compound, space group, system, measured, functional, result
KAg11V4O16, Pbca, -, -, GGA-PBEsol, unit-cell edge length a 10.301 angstrom; b lattice parameter 16.491 angstrom; length of lattice vector c 10.496 angstrom
ZrTi2VN4, "R-3m, #166", "N-site S (next to 3 Ti and 3 Zr), 1/16 substitution", -, r²SCAN, unit-cell edge length a 3.084 angstrom; length of lattice vector c 30.17 angstrom; average nearest-neighbor distance at the 6-coordinate dopant site 2.410 angstrom; relative variation of the volume per atom 4.728 %
Pd3Ni3GeSi5, "P4mm, #99", -, -, r²SCAN, unit-cell edge length a 3.275 angstrom; length of lattice vector c 14.64 angstrom; density ρ 7.491 g/cm3; average nearest-neighbor distance 2.360 angstrom; shortest center-to-vertex distance in the Ni coordination polyhedron 2.266 angstrom; maximum distance from Ni to its first-shell neighbors 2.841 angstrom
Al2Se3, "P3m1, #156", -, "Al2Se3 (defect wurtzite, P63mc): density = 3.91 g/cm³", r2SCAN+D3(BJ), unit-cell edge length a 3.743 angstrom; length of lattice vector c 9.394 angstrom; density ρ 4.239 g/cm3; average nearest-neighbor distance 2.407 angstrom
LaLu3O6, "Pmn21, #31", -1% equibiaxial strain in (100), -, r²SCAN, unit-cell edge length a 3.321 angstrom; b lattice parameter 5.906 angstrom; length of lattice vector c 13.03 angstrom; density ρ 9.877 g/cm3; average nearest-neighbor distance 2.256 angstrom; shortest center-to-vertex distance in the O coordination polyhedron 2.165 angstrom
Th7Rh3, P63mc, -, a = 10.02 Å (D10_2), vdW-DF2, unit-cell edge length a 10.367 angstrom; length of lattice vector c 6.528 angstrom
chalcopyrite CuGaSe2, -, -, "a = 5.614, c = 11.03 Å (chalcopyrite, 298 K)", HSEsol, unit-cell edge length a 5.576 angstrom; length of lattice vector c 10.998 angstrom
CaFeSi2O6 hedenbergite, -, -, "a = 9.845, b = 9.029, c = 5.245 Å (single crystal, 298 K, single-crystal X-ray diffraction, on the paper's own axes)", r2SCAN+D3, unit-cell edge length a 9.819 angstrom; b lattice parameter 8.946 angstrom; length of lattice vector c 5.213 angstrom; β 104.22 degrees
ScBiSe3, "R3m, #160", -, -, r2SCAN+D3(BJ), unit-cell edge length a 3.983 angstrom; length of lattice vector c 28.75 angstrom
alpha-BeSO4, -, -, "a = 4.493, c = 6.894 Å (tetragonal), density = 2.443 g/cm³ (tetragonal)", GGA-PBEsol, unit-cell edge length a 4.528 angstrom; length of lattice vector c 6.931 angstrom; density ρ 2.456 g/cm3; average nearest-neighbor distance 1.505 angstrom; shortest center-to-vertex distance in the O coordination polyhedron 1.481 angstrom; maximum distance from O to its first-shell neighbors 1.623 angstrom
Si7C, "Cm, #8", "C-site B (site 1 of 2), B doping level: 25%", -, r²SCAN, unit-cell edge length a 13.71 angstrom; b lattice parameter 3.623 angstrom; length of lattice vector c 12.64 angstrom; average nearest-neighbor distance at the 4-coordinate dopant site 2.090 angstrom; relative variation of the volume per atom 0.735 %
LuCo3, R-3m, -, "a = 4.955, c = 24.101 Å (PuNi3 type, X-ray diffraction)", revPBE, unit-cell edge length a 4.974 angstrom; length of lattice vector c 24.195 angstrom
CdHg2ZnTe4, "Cm, #8", -, -, r²SCAN, unit-cell edge length a 15.15 angstrom; b lattice parameter 4.556 angstrom; length of lattice vector c 7.900 angstrom; density ρ 6.737 g/cm3; average nearest-neighbor distance 2.745 angstrom; lattice parameter β (conventional cell) 99.89 degrees
TbMnO3, Pnma, -, "a = 5.293, b = 5.838, c = 7.403 Å (orthorhombic distorted perovskite, 300 K, Pbnm setting, diffraction, on the paper's own axes)", r2SCAN+rVV10, unit-cell edge length a 5.807 angstrom; b lattice parameter 7.359 angstrom; length of lattice vector c 5.252 angstrom
Nb2GaAl3, R-3m, at 9 GPa, -, r²SCAN, unit-cell edge length a 5.034 angstrom; length of lattice vector c 12.13 angstrom; density ρ 6.299 g/cm3; average nearest-neighbor distance 2.636 angstrom; shortest center-to-vertex distance in the Al coordination polyhedron 2.489 angstrom; maximum distance from Al to its first-shell neighbors 2.517 angstrom
NiPt2Cu2Ga, "P2/m, #10", -, -, r²SCAN, unit-cell edge length a 3.850 angstrom; b lattice parameter 3.534 angstrom; length of lattice vector c 6.032 angstrom; density ρ 13.78 g/cm3; average nearest-neighbor distance 2.568 angstrom; mean Ni–neighbor distance (12 nearest neighbors) 2.621 angstrom
BaSrAg2Te2F2, "P4mm, #99", "Sr-site Ca, 1/4 substitution", -, r²SCAN, unit-cell edge length a 4.416 angstrom; length of lattice vector c 9.730 angstrom; average nearest-neighbor distance at the 4-coordinate dopant site 2.363 angstrom; relative variation of the volume per atom -0.891 %
LaPt2Ag2, "Fmmm, #69", -, -, r²SCAN, unit-cell edge length a 5.691 angstrom; b lattice parameter 5.692 angstrom; length of lattice vector c 12.88 angstrom; density ρ 11.85 g/cm3; average nearest-neighbor distance 2.779 angstrom; mean Ag–neighbor distance (8 nearest neighbors) 2.814 angstrom
RbSmO2, "R-3m, #166", -, "a = 3.595, c = 19.55 Å (diffraction)", GGA-PBEsol, unit-cell edge length a 3.557 angstrom; length of lattice vector c 19.28 angstrom; density ρ 6.317 g/cm3; average nearest-neighbor distance 2.492 angstrom; shortest center-to-vertex distance in the Sm coordination polyhedron 2.351 angstrom; maximum distance from Sm to its first-shell neighbors 2.351 angstrom
Cu3N, Pm-3m, "V substituting for Cu, 1 in 24", -, r²SCAN, unit-cell edge length a 3.795 angstrom; average nearest-neighbor distance at the 2-coordinate dopant site 1.930 angstrom; relative variation of the volume per atom 0.431 %
KSbS2, "C2/c, #15", -0.75% strain applied along the [010] axis, "KSbS2 (C2/c): a = 8.75, b = 8.98, c = 6.84 Å (on the paper's own axes); unstrained KSbS2 (C2/c): density = 3.19 g/cm³ (direct density measurement)", r²SCAN, unit-cell edge length a 8.891 angstrom; b lattice parameter 9.132 angstrom; length of lattice vector c 6.908 angstrom; density ρ 3.142 g/cm3; average nearest-neighbor distance 2.634 angstrom; shortest center-to-vertex distance in the S coordination polyhedron 2.438 angstrom
Sr3Cu2Sc2O5S2, "I4/mmm, #139", -, "a = 4.076, c = 25.985 Å (diffraction)", LAK, unit-cell edge length a 4.098 angstrom; length of lattice vector c 26.357 angstrom
BaNiS3, "P63/mmc, #194", -, -, r²SCAN, unit-cell edge length a 6.608 angstrom; length of lattice vector c 5.740 angstrom; density ρ 4.471 g/cm3; average nearest-neighbor distance 2.486 angstrom; mean Ba–neighbor distance (12 nearest neighbors) 3.415 angstrom
anti-bixbyite Zn3N2, -, "Zn-site Fe, 1/24 substitution", -, r²SCAN, unit-cell edge length a 9.717 angstrom; average nearest-neighbor distance at the 4-coordinate dopant site 2.113 angstrom; relative variation of the volume per atom 0.040 %